First-principles data

Hf4VIn3 (space group P4/mmm); r²SCAN with spin–orbit coupling; magnetic anisotropy constant: 1.95 MJ/m³; magnetic anisotropy energy: 2.0 meV per magnetic atom
TlFeSe2 (space group C2/m); r²SCAN with spin–orbit coupling; magnetic anisotropy constant: 0.49 MJ/m³; magnetic anisotropy energy: 0.32 meV per magnetic atom
MnF3 (space group P-1); r²SCAN with spin–orbit coupling; magnetic anisotropy constant: 0.43 MJ/m³; magnetic anisotropy energy: 0.14 meV per magnetic atom; magnetic anisotropy field: 1.2 T; magnetic hardness parameter: 0.82; bound on the energy product: 160 kJ/m³; spin magnetisation: 0.90 T
Cs2Mn3S4 (space group Ibam); r²SCAN with spin–orbit coupling; magnetic anisotropy constant: 0.16 MJ/m³; magnetic anisotropy energy: 0.078 meV per magnetic atom
CeCo9Ga4 (space group I4/mcm); r²SCAN with spin–orbit coupling; magnetic anisotropy constant: 1.85 MJ/m³; magnetic anisotropy energy: 0.22 meV per magnetic atom; magnetic anisotropy field: 5.7 T; magnetic hardness parameter: 1.88; bound on the energy product: 131 kJ/m³; spin magnetisation: 0.81 T
MnSnSb (space group Fmmm); r²SCAN with spin–orbit coupling; magnetic anisotropy constant: 1.74 MJ/m³; magnetic anisotropy energy: 0.70 meV per magnetic atom
CaCoN (space group P4/mmm); r²SCAN with spin–orbit coupling; magnetic anisotropy constant: -1.35 MJ/m³; magnetic anisotropy energy: -0.38 meV per magnetic atom
TiRhIr2Al4 (space group R-3m); r²SCAN with spin–orbit coupling; magnetic anisotropy constant: 2.94 MJ/m³; magnetic anisotropy energy: 2.0 meV per magnetic atom
ZrMnRh4Zn2 (space group P4/mmm); r²SCAN with spin–orbit coupling; magnetic anisotropy constant: 0.60 MJ/m³; magnetic anisotropy energy: 0.43 meV per magnetic atom
Na2MnZr2S6 (space group C2/m); r²SCAN with spin–orbit coupling; magnetic anisotropy constant: 0.016 MJ/m³; magnetic anisotropy energy: 0.024 meV per magnetic atom
LiRa2Fe2N3 (space group C2/c); r²SCAN with spin–orbit coupling; magnetic anisotropy constant: 0.080 MJ/m³; magnetic anisotropy energy: 0.037 meV per magnetic atom
FeNi2 (space group I4_1/amd); r²SCAN with spin–orbit coupling; magnetic anisotropy constant: -0.28 MJ/m³; magnetic anisotropy energy: -0.019 meV per magnetic atom; spin magnetisation: 1.58 T; vs measured: FeNi2 (alloy, Fm-3m): saturation moment per atom = 1.444 μB (2 K, SQUID)
V4Rh5In (space group P4/mmm); r²SCAN with spin–orbit coupling; magnetic anisotropy constant: 0.31 MJ/m³; magnetic anisotropy energy: 0.069 meV per magnetic atom
LaYMn2Si2 (space group P4mm); r²SCAN with spin–orbit coupling; magnetic anisotropy constant: 1.23 MJ/m³; magnetic anisotropy energy: 0.48 meV per magnetic atom
FeIr2 (space group Cmcm); r²SCAN with spin–orbit coupling; magnetic anisotropy constant: 12.7 MJ/m³; magnetic anisotropy energy: 3.2 meV per magnetic atom
V4MoSb4 (space group I4/m); r²SCAN with spin–orbit coupling; magnetic anisotropy constant: -0.23 MJ/m³; magnetic anisotropy energy: -0.062 meV per magnetic atom